Simulation summary

r2SCAN+rVV10 predicts that antimony-tellurium glass (13 at.% Sb and 87 at.% Te) (remark: a learned potential made the glass; this method failed its lab check; its conductivities tend to be low) has an AF thermal conductivity at 100 K of 0.141 W/(m K), an AF thermal conductivity at 150 K of 0.147 W/(m K), an AF thermal conductivity at 200 K of 0.148 W/(m K), an AF thermal conductivity at 250 K of 0.149 W/(m K), an AF thermal conductivity at 400 K of 0.150 W/(m K) and an AF thermal conductivity at 500 K of 0.151 W/(m K).
r2SCAN predicts that UH₂Te [Pmmn] has a crystal binding energy relative to isolated atoms of 3.79 eV/atom, a ρ of 9.95 g cm⁻³ and a ΔE_f with SOC of -0.692 eV/atom.
r2SCAN gives Sc₂TeS [R3m] a cell volume per atom of 21 Å³/atom.
TASK gives AgMg₂BO₄ [I-42m] a hole effective mass (harmonic mean over directions) of 1.367 mₑ.
r2SCAN with spin–orbit coupling gives hole carriers in Sc₂WO₆ [P4₂/mnm] a Seebeck coefficient (1e+18 cm⁻³ doping, 900 K) of 728 μV K⁻¹, a Seebeck coefficient (1e+19 cm⁻³ doping, 900 K) of 530 μV K⁻¹, a Seebeck coefficient (1e+20 cm⁻³ doping, 900 K) of 333 μV K⁻¹ and a Seebeck coefficient (1e+21 cm⁻³ doping, 900 K) of 149 μV K⁻¹.
r2SCAN+rVV10 predicts that CsPdPS4 [I4/mcm] has an average Cs Bader charge of 0.84 e, an average Pd Bader charge of 0.38 e, an average P Bader charge of 1.54 e and an average S Bader charge of -0.69 e.
r2SCAN gives HfAu [Pmma] a ΔH_f of -0.4 eV/atom.
evGW0 predicts that Sr₂SiS₄ [P2₁/m] has a computed band gap E_g of 5.0 eV. In experiments on it, the optical gap is 4.35 eV (roughly, the onset of absorption, at an unstated temperature, by diffuse reflectance, on a powder).
r2SCAN gives Pt5Cu2Al [Pbam] an average Pt Bader charge of -0.61 e, an average Cu Bader charge of 0.43 e and an average Al Bader charge of 2.21 e.
TM gives BaPAs [P2₁/m] (remark: doubtful: it includes the strain energy of another functional's geometry) a ΔH_f of -0.8 eV/atom.
r2SCAN gives Ca₂AgIrO₆ [P1] a V_zz(Ag) of -7.20 ×10²¹ V/m².
r2SCAN+rVV10 predicts that Be(NO₃)F [P2₁2₁2₁] has a ρ of 1.77 g cm⁻³, a ΔE vs. competing phases of 10 meV per atom and a crystal binding energy relative to isolated atoms of 4.52 eV/atom.